DFT results

bct indium
functional: GGA-PBEsol
atomic volume: 25.5 Å^3/atom
measured: volume = 26.02 Å³/atom (diffraction)

Zr3Mo (Cmmm)
functional: r²SCAN
atomic volume: 20.7 Å^3/atom

ZrWS<sub>5</sub> (No. 11)
functional: r²SCAN+rVV10
atomic volume: 20.1 Å^3/atom

KAlO2 (Pna21)
functional: GGA-PBEsol
atomic volume: 14.5 Å^3/atom
measured: KAlO2 (Pbca): volume = 14.35 Å³/atom (300 K, diffraction)

Ba<sub>2</sub>ScGeO<sub>3</sub> (No. 129)
functional: r²SCAN+rVV10
atomic volume: 19.6 Å^3/atom

Ti<sub>4</sub>AuAsN<sub>2</sub> (No. 187)
functional: MACE-MPA-0 (machine-learned potential)
atomic volume: 13.3 Å^3/atom

Cs<sub>4</sub>BeSb<sub>2</sub> (No. 166)
functional: GGA-PBEsol
atomic volume: 48.1 Å^3/atom

AuInF<sub>6</sub> (No. 92)
functional: r²SCAN
atomic volume: 13.7 Å^3/atom

Cs₃EuP₂S₈ (P2₁)
functional: r²SCAN+rVV10
atomic volume: 28.6 Å^3/atom

Zr<sub>2</sub>SnS<sub>6</sub> (No. 12)
functional: rVV10
atomic volume: 23.5 Å^3/atom

Zr<sub>5</sub>Cd<sub>2</sub>C<sub>3</sub> (No. 166)
functional: GGA-PBEsol
atomic volume: 16.8 Å^3/atom

BaAg<sub>2</sub>GeSe<sub>3</sub>S (No. 8)
functional: GGA-PBEsol
atomic volume: 25.1 Å^3/atom

Ti<sub>3</sub>NbO<sub>8</sub> (No. 36)
functional: r²SCAN+U
atomic volume: 11.9 Å^3/atom

ZnCd<sub>2</sub>Al<sub>3</sub>Bi<sub>3</sub>Te<sub>3</sub> (No. 8)
functional: GGA-PBEsol
atomic volume: 31.9 Å^3/atom

MnHg3Se4 (P-43m), no spin
functional: LDA
atomic volume: 25.9 Å^3/atom

HfPd3 (P63/mmc)
functional: r²SCAN
atomic volume: 15.8 Å^3/atom